Simulation summary

[PBEsol] Sc-Nb-Mn-Fe compound ScNbMnFe [No. 131]: energy of formation = -0.08 eV/atom
[r²SCAN] Zr-V-Co compound Zr2V2Co15 [No. 166]: energy of formation = -0.08 eV/atom
[HSE06+D3] YNaTe4O10 [No. 133]: energy of formation = -1.60 eV/atom
[r2SCAN+U] K2Ni(SO4)2·6H2O [P21/c]: energy of formation = -1.43 eV/atom
[r²SCAN] Al2MgCa4Si3O14 [No. 1]: energy of formation = -3.26 eV/atom
[r2SCAN+U] NiTiO3 (nickel titanium oxide) [No. 161]: energy of formation = -2.47 eV/atom; vs observed: NiTiO3 (R-3): formation enthalpy = -1202.4 kJ/mol, or -2.4924 eV/atom (298 K)
[PBEsol] PbCd4Te4Se [Imm2]: energy of formation = -0.35 eV/atom
[r²SCAN] Ca-Mg-Ga compound CaMgGa [No. 62]: energy of formation = -0.39 eV/atom
[r²SCAN] WY2C2Se2 [No. 139]: energy of formation = -0.90 eV/atom
[HSE06] PbHgS2 [P3m1]: energy of formation = -0.30 eV/atom
[PBEsol] Li-In compound Li3In2 [No. 166]: energy of formation = -0.33 eV/atom; vs observed: formation enthalpy = -130.5 kJ/mol (298 K, solution calorimetry in liquid tin)
[r2SCAN+rVV10] RbPdPaTe3 (rubidium palladium protactinium telluride) [No. 63]: energy of formation = -1.05 eV/atom
[r²SCAN] YNiIrGe2 (yttrium nickel iridium germanide) [No. 129]: energy of formation = -0.81 eV/atom
[TPSS] CsLuInF7 (cesium lutetium indium fluoride) [No. 38] (remark: doubtful: it includes the strain energy of another functional's geometry): energy of formation = -3.23 eV/atom
[r2SCAN+U] ZnV3O7 (zinc vanadium oxide) [No. 62]: energy of formation = -2.29 eV/atom
[r²SCAN] ZrNbAlC [P63mc]: energy of formation = -0.67 eV/atom